Computed values

Crystal & Symmetry & System & Functional & Remark & Result \\
\hline
Ba2MgC6O6N6 & R-3 & - & DFT-HSE06 & - & calculated E$_{g}$^dir 5.69 eV \\
Mg$_{4}$AuIn$_{3}$ & P4/mmm, No. 123 & - & DFT-r2SCAN & - & bare Drude plasma energy 8.59 eV; unscreened plasma energy (minimum over polarisation directions) 7.66 eV; lowest plasmon frequency 11.13 eV; quasi-static Q$_{LSPR}$ (−ε$_{1}$/ε$_{2}$) at 633 nm 1.7; solar absorptance α$_{s}$ (opaque) 14 %; daylight transmission at 10 nm thickness 21 % \\
LaCeIr$_{2}$Ga$_{6}$ & Amm2, No. 38 & (001) biaxial strain, ε = -1% & DFT-r2SCAN & - & frequency of the lowest Γ-point optical mode (negative values denote imaginary frequencies) 52.90 cm^-1 \\
ZnNiF$_{4}$ & P-1, No. 2 & - & r2SCAN+U & - & critical temperature for antiferromagnetic order 6.8 K; mean-field ordering temperature 16 K; paramagnetic Curie–Weiss temperature -18 K; energy width of the spin-wave spectrum 4.5 meV; spin-wave velocity v$_{sw}$ (maximum) 2.2 km s⁻¹; minimum spin-wave velocity 0.48 km s⁻¹ \\
samsonite (Ag$_{4}$MnSb$_{2}$S$_{6}$) & - & - & DFT-HSE06 & - & calculated E$_{g}$^dir 2.20 eV; calculated band-gap energy (incl. SOC) 2.09 eV \\
NaMn5S8 & P1 & - & DFT-r2SCAN & - & stiffness coefficient c$_{44}$ 28.7 GPa; stiffness coefficient c$_{55}$ 26.1 GPa; stiffness coefficient c$_{66}$ 12.1 GPa; stiffness coefficient c$_{14}$ 2.8 GPa; stiffness coefficient c$_{15}$ -8.7 GPa; stiffness coefficient c$_{16}$ 7.9 GPa \\
2H-molybdenum diselenide & P6$_{3}$/mmc, No. 194 & missing molybdenum atom (VMo), defect formation energy minimized over growth conditions & r2SCAN+rVV10 with HSE06 band edges & The perfect crystal gains by a distortion that a defect or a carrier set off in another calculation, so it is probably unstable at 0 K, and these numbers are for the undistorted form & formation energy at the VBM for charge state +2 4.03 eV; formation energy at the VBM for charge state +1 3.45 eV; formation energy at the VBM for charge state 0 3.59 eV; formation energy at the VBM for charge state -1 4.06 eV; formation energy at the VBM for charge state -2 5.11 eV; formation energy at the VBM for charge state -3 6.40 eV \\
YHf$_{2}$NbO$_{8}$ & I-4, No. 82 & - & DFT-PBEsol & - & frequency of the lowest Γ-point optical mode (negative values denote imaginary frequencies) 95.36 cm^-1; orientationally averaged electronic relative permittivity ε$_{r}$,∞ 5.191; isotropically averaged refractive index n(λ → ∞) 2.278; birefringence (n$_{e}$ − n$_{o}$) -0.068 \\
Sc2TiO5 & Cmc21 & - & r2SCAN+rVV10 & - & mean atomic volume 12 A^3/atom \\
Fm-3m BaF2(111) on P63mc PbI2(0001) [4H polytype] & - & - & r2SCAN+rVV10 with HSE06 band edges & - & valence-band edge of BaF$_{2}$ above that of PbI$_{2}$ -2.31 eV; conduction-band edge of BaF$_{2}$ above that of PbI$_{2}$ 4.33 eV \\
W3MoTe2Se6 & P-6m2 & at 300 K & r2SCAN+rVV10 & - & κ$_{L}$,a 44 W/mK; κ$_{lat}$ (b axis) 44 W/mK; c-axis lattice thermal conductivity 0.83 W/mK \\
Ca$_{3}$Ga$_{5}$ & Cmcm, No. 63 & - & DFT-r2SCAN & - & minimum Ga–Ga interatomic distance 2.62 Å; Ca–Ga nearest-neighbor distance 3.09 Å \\
Nb$_{5}$Ru$_{6}$Pd (010) surface & Immm, No. 71 & 10.1 Å thin film & DFT-r2SCAN & - & E$_{surf}$ 2.4 J/m² \\
Y$_{x}$La$_{1-x}$B$_{4}$ (x = 0.25) & P4/mbm, No. 127 & randomly mixed alloy & DFT-r2SCAN & - & E$_{f}$ -0.6 eV atom⁻¹ \\
Ca$_{3}$In$_{2}$P$_{4}$ & Pnnm, No. 58 & absolute temperature 300 K & DFT-r2SCAN & - & median v$_{g}$ (heat carriers, lowest-κ direction) 2.5 km s⁻¹; median lifetime of heat-carrying phonons along the direction of lowest thermal conductivity 11 ps \\
Ac$_{2}$TiN$_{3}$H & Immm, No. 71 & - & DFT-r2SCAN & - & mean atomic volume 15 A^3/atom \\
LiCrSi2O6 & P21/c & (100) surface, ending in half a plane of O over O, Si, Si, O, 2 O and LiCr and, on the other side, ending in half a plane of O over LiCr, O, 2 O, Si, Si, 2 O, O, LiCr, 2 O and O & r2SCAN+U & - & average surface formation energy 1.32 J/m²; occupied surface-state level above the bulk VBM 1.59 eV; depth of empty surface states below the conduction band minimum 0.13 eV; isotropic part of the mean tensile surface stress 1.8 N/m \\
MgFe$_{4}$Sn$_{6}$ & I-42m, No. 121 & - & DFT-r2SCAN & - & Drude plasma energy ħΩ_p 2.00 eV; v$_{F}$,rms 2.73 ×10⁵ m/s; figure of merit ρ$_{0λ}$ 35.9 ×10⁻¹⁶ Ω m²; minimum unscreened plasma frequency 1.58 eV; ω$_{p}$,max 2.18 eV; figure of merit ρλ along the optimal transport axis 30.8 ×10⁻¹⁶ Ω m² \\
Zn2ScSbO6 & R3 & - & a hybrid's calculation of manganese's light (HSE06 ΔSCF on r2SCAN+U's structure, scaled to measurement) & - & photon energy of Mn(II) emission 1.783 eV \\
YAg$_{4}$Al$_{2}$ & I4/mmm, No. 139 & - & DFT-r2SCAN & - & bare Drude plasma energy 4.96 eV; unscreened plasma energy (minimum over polarisation directions) 4.71 eV; lowest plasmon frequency 11.31 eV; quasi-static Q$_{LSPR}$ (−ε$_{1}$/ε$_{2}$) at 633 nm 0.08; solar absorptance α$_{s}$ (opaque) 37 %; daylight transmission at 10 nm thickness 21 % \\
Hf$_{3}$Ir$_{2}$Si$_{3}$ & Cmcm, No. 63 & - & DFT-r2SCAN & - & hafnium 5d density of states at the Fermi energy per eV per hafnium atom 0.79; iridium 5d density of states at the Fermi energy per eV per iridium atom 0.49; silicon 3p density of states at the Fermi energy per eV per silicon atom 0.15 \\
Li$_{6}$Nb$_{2}$O$_{7}$ & P-1, No. 2 & - & G0W0 with spin-orbit coupling & - & calculated bandgap energy 1.5 eV \\
MnMoF$_{6}$ & R-3, No. 148 & - & r2SCAN+U & - & dE_g/dP -34.0 meV/GPa; calculated hydrostatic deformation potential of the gap (dE_g/dlnV) 0.54 eV; calculated dE_g^dir/d ln V 0.08 eV; logarithmic volume derivative of the magnetic moment 0.01; bulk modulus −V(∂P/∂V) 15.8 GPa \\
tetragonal ZnSnP$_{2}$(101)/tetragonal CuInS$_{2}$(101) heterointerface, fit 2 & - & - & r2SCAN+rVV10 with HSE06 band edges & this method missed its lab check & conduction-band edge of ZnSnP$_{2}$ above that of CuInS$_{2}$ 0.95 eV \\